According to a hybrid's calculation of manganese's light (HSE06 ΔSCF on r2SCAN+U's structure, scaled to measurement), double perovskite WCa$_3$O$_6$ has a photon energy of Mn(II) emission of 1.842 eV.
According to a hybrid's calculation of manganese's light (HSE06 ΔSCF on r2SCAN+U's structure, scaled to measurement), orthorhombic Ca$_2$SiS$_4$ (Pnma) (remark: relaxed in a higher quartet, so perhaps too high) has a photon energy of Mn(II) emission of 1.681 eV.
According to a hybrid's calculation of manganese's light (HSE06 ΔSCF on r2SCAN+U's structure, scaled to measurement), rock-salt MgS has a photon energy of Mn(II) emission of 1.844 eV.
At the a hybrid's calculation of manganese's light (HSE06 ΔSCF on r2SCAN+U's structure, scaled to measurement) level, trigonal ZnGeTeO$_6$ (P312) shows a photon energy of Mn(II) emission of 2.096 eV.
According to a hybrid's calculation of manganese's light (HSE06 ΔSCF on r2SCAN+U's structure, scaled to measurement), orthorhombic MgSe (Cmcm) has a photon energy of Mn(II) emission of 1.74 eV.
According to a hybrid's calculation of manganese's light (HSE06 ΔSCF on r2SCAN+U's structure, scaled to measurement), monoclinic CdSrB$_8$O$_{14}$ (Pm) (ion: Mn2+, site: Cd) has a photon energy of Mn(II) emission of 2.42 eV.
According to a hybrid's calculation of manganese's light (HSE06 ΔSCF on r2SCAN+U's structure, scaled to measurement), MgSb2O6 (P-31m) has a photon energy of Mn(II) emission of 2.162 eV.
At the a hybrid's calculation of manganese's light (HSE06 ΔSCF on r2SCAN+U's structure, scaled to measurement) level, cubic Mg$_3$Ca$_3$Te$_2$O$_{12}$ (Ia$\bar{3}$d) (ion: Mn2+, site: Ca) shows a photon energy of Mn(II) emission of 2 eV.